First-principles data

compound	symmetry	case	functional	remark	result	lab value
CrCmTeO6	P-31c	-	r2SCAN+U	-	electrons per atom (filled shells, Cr 3d) 4.1; band centre from the valence band top (filled shells, Cr 3d) -1.89 eV; electrons per atom (filled shells, Cm 6d) 1.0; band centre from the valence band top (filled shells, Cm 6d) -3.80 eV; electrons per atom (filled shells, Cm 5f) 7.1; band centre from the valence band top (filled shells, Cm 5f) -1.07 eV	-
MnTiBr₆	R3̄	-	TASK	doubtful	hole mass (harmonic mean over directions) 0.998 m_e	-
Au₂AgCu₂In	P6̄m2	-	r2SCAN meta-GGA	-	energy of formation -0.01 eV/atom	-
Ca₃SbP	R3c	-	r2SCAN+rVV10 shifted to the HSE06 gap	-	refractive index at 589 nm (across c) 3.46; refractive index at 589 nm (along c) 3.51	-
CoSb2-type RhP₂	-	oxygen dopant on a phosphorus site (O_P), site 4e at 0.34 0.62 0.13	r2SCAN with HSE06 band edges	further charges may be stable	unpaired electrons (charge +1) 0.00; unpaired electrons (charge 0) 1	-
MoZn₃	Pm3̄m	(111) face, 11.0 Å film	r2SCAN meta-GGA	-	surface energy 2.02 J/m2	-
K₂NbO₂F₃	Pnma	-	r2SCAN meta-GGA	-	energy of formation -3.11 eV/atom	-
MoRu₃Ge₂	P4/mmm	-	r2SCAN meta-GGA	without LO-TO splitting	top optical phonon 263 cm-1	-
Bi(HSeO3)(SeO3)	Cc	S on O's site, site 4a at 0.24 0.23 0.13, in the growth that favours it most	r2SCAN+rVV10 with HSE06 band edges	further charges may be stable	formation energy with Fermi level in mid gap 3.75 eV	-
SrGeF₆	Fm3̄m	+1.2% biaxial strain in the (111) plane	r2SCAN+SOC	-	volume 18.7 Å³/atom	-
AcUHfO₆	P3̄1c	-	r2SCAN+U	-	net moment 0.11 μB/atom	-
Cd2SeS	P3m1	F on Se's site, in the growth that favours it most	r2SCAN+rVV10 with HSE06 band edges	-	formation energy with Fermi level in mid gap 0.58 eV	-
KThCu₂P₂	P3̄m1	-	r2SCAN meta-GGA	-	field gradient Vzz (P) -1.82 ×10²¹ V/m²; field gradient's asymmetry (P) 0.00	-
orthorhombic SiS2	Ibam	-	vdW-DF-cx	-	volume 24.3 Å³/atom	volume 24.65 Å³/atom (diffraction)
Ti₄NbIr₅	P4/mmm	-	r2SCAN meta-GGA	-	electrons per atom (filled shells, Ti 3d) 2.8; band centre from the Fermi level (filled shells, Ti 3d) -2.98 eV; electrons per atom (filled shells, Nb 4d) 4.2; band centre from the Fermi level (filled shells, Nb 4d) -2.67 eV; electrons per atom (filled shells, Ir 5d) 7.9; band centre from the Fermi level (filled shells, Ir 5d) -3.65 eV	-
In₄PAs₂Sb	R3m	-	r2SCAN+D4	-	energy of formation -0.30 eV/atom	-
NbBr₅	P1̄	-	r2SCAN+rVV10	-	energy of formation -1.01 eV/atom	NbBr5 (phase not stated): formation enthalpy -556.1 kJ/mol (298 K)
WO2Cl2	Pmc21	S on Cl's site, in equilibrium with the phases into which the crystal would decompose	r2SCAN+rVV10 with HSE06 band edges	further charges may be stable	formation energy with Fermi level in mid gap 1.57 eV	-
BaCuAl₂	Cmcm	-	r2SCAN meta-GGA	-	resistivity times mean free path along worst axis 24.8 ×10⁻¹⁶ Ω m²	-
Sr₇Ag₃	P6₃mc	-	r2SCAN meta-GGA	-	density 3.82 g/cm³; cohesive energy 2.29 eV/atom	-
Sc₆RhBi₂	P6̄2m	-	r2SCAN meta-GGA	-	plasma frequency 1.91 eV; rms Fermi velocity 2.45 ×10⁵ m/s; resistivity times mean free path 35.0 ×10⁻¹⁶ Ω m²; lowest plasma frequency 1.37 eV; highest plasma frequency 2.69 eV; resistivity times mean free path along best axis 18.4 ×10⁻¹⁶ Ω m²	-
Li₃Ti₂O₅	Immm	-	r2SCAN+U, harmonic	-	lowest optical phonon at Γ (negative if imaginary) by r2SCAN+U 128 cm⁻¹; highest phonon at Γ without the LO shift by r2SCAN+U 674 cm⁻¹; lowest phonon among the waves that double the cell (negative if imaginary) by r2SCAN+U -1626 cm⁻¹; most imaginary phonon (negative, or 0 if there is none) by r2SCAN+U -1922 cm⁻¹; top of the phonon spectrum by r2SCAN+U 1025 cm⁻¹	-
CrAu₈	I4/mmm	-	PBEsol+SOC	-	density of states within about 0.2 eV of the Fermi level 0.382 states/eV per atom; largest spin moment on one atom 3.597 μB; largest orbital moment on one atom, in size 0.027 μB	-
RbBa₂IrO₆	P2₁/c	-	r2SCAN meta-GGA	the magnetic order is undecided	largest atomic moment 0.77 μB; magnetisation 0.14 T; size of the spin polarisation at Fermi level 100 %; lead of parallel spins over the best other order -2 meV per magnetic atom	-